Values from experiment

- LiP3PbO9 (P-1, 28 atoms per cell, diffraction): unit cell volume (measured) 354 Å³
- Ta5Si3 (Mn5Si3 type, P63/mcm, Z = 2): unit cell volume (measured) 251 Å³
- Sr3TeO6 (P-1, Z = 8, 296 K, diffraction): unit cell volume (measured) 1150 Å³
- LiSiNO (Pca21, Z = 4): unit cell volume (measured) 157 Å³
- GaN (wurtzite, P63mc, 4 atoms per cell, quoted experimental value): unit cell volume (measured) 46 Å³
- ThCl4 (α (tetragonal), I41/a, 20 atoms per cell): unit cell volume (measured) 531 Å³
- AuSeClO3 (P-1, Z = 4, diffraction): unit cell volume (measured) 427 Å³
- PuS (NaCl type, Fm-3m, 8 atoms per cell): unit cell volume (measured) 168 Å³
- ZnAs (Pbca, 16 atoms per cell, 100 K, diffraction): unit cell volume (measured) 311 Å³
- Sc6Ni16Ge7 (Mg6Cu16Si7 type, Fm-3m, Z = 4): unit cell volume (measured) 1560 Å³
- Sc2NiIr5B2 (P4/mbm, 20 atoms per cell, 298 K): unit cell volume (measured) 263 Å³
- Ba3Dy4O9 (R3, hexagonal axes, Z = 3, diffraction): unit cell volume (measured) 822 Å³
- Ga2H12C3Se7N2 (P21, Z = 2, 293 K, diffraction): unit cell volume (measured) 757 Å³
- C6H18O7N4S2 (P-1, Z = 2, diffraction): unit cell volume (measured) 649 Å³
- Mo3Sb7 (Im-3m, Z = 4, Guinier X-ray powder diffraction): unit cell volume (measured) 876 Å³
- Rb2PuCl6 (P63mc, 18 atoms per cell, diffraction): unit cell volume (measured) 560 Å³
- C7H12N2O3 (P-1, 48 atoms per cell, 173 K, diffraction): unit cell volume (measured) 425 Å³
- W2FeB2 (U3Si2 type, P4/mbm, 10 atoms per cell, high-temperature phase): unit cell volume (measured) 102 Å³
- KLiP2O6 (P21/c, Z = 8, diffraction): unit cell volume (measured) 1110 Å³
- WO3 (P6/mmm, 12 atoms per cell, diffraction): unit cell volume (measured) 180 Å³
- BaH2O2 (P21/c, 40 atoms per cell, 250 K, diffraction): unit cell volume (measured) 499 Å³
- HfSe2 (P-3m1, 3 atoms per cell): unit cell volume (measured) 75 Å³
- CaZnH12C6O12 (C2/c, Z = 4, 292 K, diffraction): unit cell volume (measured) 1200 Å³
- KScS2 (R-3m, hexagonal axes, 12 atoms per cell, 292 K, diffraction): unit cell volume (measured) 273 Å³
- BaHo2ZnO5 (orthorhombic green phase (BaY2CuO5 type), Pnma, Z = 4, (Pbnm setting, x-ray powder Rietveld refinement): unit cell volume (measured) 498 Å³
- LuMn6Ge6 (P6/mmm, 13 atoms per cell, diffraction): unit cell volume (measured) 191 Å³
- FePH4N2O4 (Pccn, Z = 4, 293 K, diffraction): unit cell volume (measured) 419 Å³
- YAuIn (Fe2P type, P-62m, 9 atoms per cell): unit cell volume (measured) 200 Å³
- Ag6Ge2O7 (P21, 60 atoms per cell, diffraction): unit cell volume (measured) 870 Å³
- H4C3SN2 (Pbca, 80 atoms per cell, 100 K, diffraction): unit cell volume (measured) 850 Å³
- Zn10SnB8Rh18 (P4/mbm, Z = 2, diffraction): unit cell volume (measured) 903 Å³
- Ni3In7 (γ brass with voids, Im-3m, 40 atoms per cell, composition uncertain, 70-72 at.% In): unit cell volume (measured) 774 Å³